Calculated properties

Measurements on ScAg (Pm-3m) find a formation enthalpy of -52.5 kJ/mol, or -0.272 eV/atom. With PET-OMat-S (machine-learned potential), we obtain for B2 ScAg in Pm-3m an E_f of -0.3 eV per atom.
With r²SCAN+rVV10, we obtain for PbGeS3 in Cmc21 an E_f of -0.5 eV per atom.
Calculations on CF₂FeLu₂ in #71 with r²SCAN+rVV10 yield an E_f of -2.1 eV per atom.
With DFT-PBEsol, we obtain for Be₄MoTi in #216 an E_f of -0.2 eV per atom.
With DFT-PBEsol, we obtain for SrCuGe3 in I4mm an E_f of -0.4 eV per atom.
With DFT-r2SCAN, we obtain for CdCS3 in R-3c (remark: doubtful: it includes the strain energy of another functional's geometry) an E_f of -0.1 eV per atom.
With DFT-r2SCAN, we obtain for BeCCaF₄O₂ in #5 an E_f of -3.0 eV per atom.
With r²SCAN+rVV10, we obtain for CsF₄I₂Na in #15 an E_f of -2.0 eV per atom.
With DFT-r2SCAN, we obtain for At₄InK in #52 an E_f of -0.8 eV per atom.
Calculations on CaFeO₃ in #204 with DFT-r2SCAN yield an E_f of -2.3 eV per atom.
With r²SCAN+rVV10, we obtain for AsTl in #19 an E_f of 0.0 eV per atom.
With PET-OMAD-S (machine-learned potential), we obtain for RbLuS2 in R-3m an E_f of -1.7 eV per atom.
With DFT-r2SCAN, we obtain for Al₇Mg₅N₁₈ScSi₅ in #1 an E_f of -1.5 eV per atom.
Calculations on InScZr₂ in #123 with DFT-r2SCAN yield an E_f of -0.3 eV per atom.
Calculations on NiPRu in #216 with DFT-r2SCAN yield an E_f of -0.6 eV per atom.
With DFT-r2SCAN, we obtain for BrCaCl in #129 an E_f of -2.4 eV per atom.
Calculations on Ca₂IP in #166 with PET-OMat-S+D3(BJ) (machine-learned potential) yield an E_f of -1.6 eV per atom.
As measured, BiCl3 (phase not stated) has a formation enthalpy of -379.1 kJ/mol (298 K). Calculations on BiCl3 in Pnma with DFT-r2SCAN yield an E_f of -1.1 eV per atom.
Calculations on Co₆Ge₆Lu in #191 with DFT-r2SCAN yield an E_f of -0.2 eV per atom.
Calculations on HfTiTa2O6 in P-1 with DFT-PBE yield an E_f of -2.7 eV per atom.
Calculations on HfZrO4 in P-4m2 with DFT-PBEsol yield an E_f of -3.5 eV per atom.
Calculations on P₃V₂W₁₅ in #38 (non-spin-polarized) with DFT-r2SCAN yield an E_f of -0.2 eV per atom.
With r²SCAN+rVV10, we obtain for ClIPd in #14 an E_f of -0.5 eV per atom.
Calculations on Ba₂IrO₄ in #139 with HSE06+D3 yield an E_f of -2.0 eV per atom.
With r²SCAN+rVV10, we obtain for NaAg2SrTe4 in P4mm (no spin) an E_f of -0.8 eV per atom.
With HSEsol, we obtain for AsKNa₂S₄ in #121 an E_f of -0.9 eV per atom.
With r²SCAN+rVV10, we obtain for N₂TeTh₂ in #139 an E_f of -2.1 eV per atom.
Experimentally, O2Rb2 (Immm) has a formation enthalpy of -472 kJ/mol (298 K). With r²SCAN+rVV10, we obtain for O₂Rb₂ in #71 an E_f of -1.2 eV per atom.
Calculations on AgBaCuO₄ in #38 with r²SCAN+rVV10 yield an E_f of -1.2 eV per atom.
With DFT-r2SCAN, we obtain for Li3SbS4 in I-43m an E_f of -0.8 eV per atom.
Calculations on Lu2CrAl3 in P63/mmc with DFT-PBE yield an E_f of -0.4 eV per atom.
Calculations on TaTi₂ in #139 with DFT-PBE yield an E_f of 0.1 eV per atom.